Simulation summary

[optB88-vdW] HgIn2Se4 (P-42m): volume = 30 Å³/atom; vs measured: HgIn2Se4 (I-4): volume = 28.00 Å³/atom (diffraction)
[r2SCAN] MnZn6Ga2 (C2/m): volume = 15 Å³/atom
[r2SCAN+rVV10] InZrCl5 (#15): volume = 28 Å³/atom
[r2SCAN] CrNi12Al3 (P4/mmm): volume = 11 Å³/atom
[r2SCAN] La2MnIrN4 (#123): volume = 14 Å³/atom
[r2SCAN] ZrRh6Ge4 (#187): volume = 15 Å³/atom
[r2SCAN] Ba2Sn2Te (#166): volume = 39 Å³/atom
[rigid-ion Morse (force field)] ordered Sn0.5Si0.5O2 (#216): volume = 23 Å³/atom